Simulation summary

Task: estimate the DFT-HSE06 result for Na$_{2}$Ba$_{2}$OTe$_{2}$ in #139.
Answer: calculated VBM–CBM gap 2.5 eV

Task: estimate the PBE+D3(BJ) result for alpha-SnO.
Answer: heat of formation -1.3 eV per atom
As measured, it has a formation enthalpy of -68.4 kcal/mol (single crystal, 298 K).

Task: estimate the DFT-PBE result for In$_{2}$VI$_{4}$ in #55.
Answer: crystal density 4.67 g/cm3, E$_{hull}$ (compound itself excluded from the hull) 35 meV/atom and cohesive energy (E$_{coh}$) 2.63 eV per atom

Task: estimate the DFT (LDA) result for PdS in P63/mmc (on the lattice of NiS).
Answer: lowest Γ-point phonon frequency excluding acoustic modes (imaginary reported as negative) 142.2 cm⁻¹

Q: What does DFT-PBE give for the (001) surface of diamond cubic Si in Fd-3m (14.9 Å film, hydrogen-capped)?
A: The surface electron affinity (EA) is 3.8 eV.

Q: What does DFT-PBEsol give for β-Y$_{2}$Si$_{2}$O$_{7}$?
A: The G$_{Hill}$ is 59.50 GPa, the isotropic Young's modulus in the Voigt–Reuss–Hill (VRH) scheme is 157.0 GPa, the Poisson's ratio ν$_{H}$ in the Hill approximation is 0.319, the aggregate compressional wave velocity V$_{P}$ is 7.457 km s⁻¹ and the aggregate shear-wave velocity V$_{S}$ is 3.842 km s⁻¹.
Experimentally, it has a shear modulus of 65 GPa, a Young's modulus of 170 GPa and a Poisson's ratio of 0.32.

Q: What does DFT-r2SCAN give for AlBPSb in #156?
A: The CBM effective mass is 0.27 mₑ.

Q: What does r²SCAN+D4 give for paraelectric SbSI?
A: The highest Γ-point phonon frequency without LO–TO splitting is 327 cm⁻¹, the ν (strongest Raman line) is 109 cm⁻¹, the Raman efficiency of the most intense line above 50 cm⁻¹ is 8476.2 10⁻⁹ per cm and steradian, the differential Raman cross-section per unit volume summed over all non-LO lines above 50 cm⁻¹ is 21686.3 10⁻⁹ per cm and steradian and the contribution of the strongest Raman mode to the total peak area above 50 cm⁻¹ (without longitudinal optical modes) is 39 %.

Task: estimate the r²SCAN+rVV10 result for Rb$_{2}$Ag$_{2}$HfS$_{4}$ in #21.
Answer: heat of formation -1.2 eV per atom

Task: estimate the DFT-r2SCAN result for CsBaSF in P4/nmm.
Answer: heat of formation -2.6 eV per atom

Task: estimate the DFT-r2SCAN result for Ti2N2S in P-3m1.
Answer: heat of formation -1.6 eV per atom

Q: What does r²SCAN+rVV10 give for GeCl2 in R-3?
A: The heat of formation is -0.9 eV per atom.

Q: What does PET-OMat-S (machine-learned potential) give for Si$_{2}$CSn in #42?
A: The bulk modulus B is 93 GPa.

Q: What does DFT-PBEsol give for gray tin (Sn) (-2% biaxial strain in the (001) plane)?
A: The bulk modulus B is 47 GPa.
Experiment gives unstrained Sn (Fd-3m) a bulk modulus of 42.5 GPa (semiconducting form).

Task: estimate the r²SCAN+D4 result for Lu2SiCl2 in R-3m.
Answer: average volume per atom 25 Å³/atom

Q: What does DFT-r2SCAN give for Y$_{3}$GaO$_{6}$ in #36?
A: The heat of formation is -3.5 eV per atom.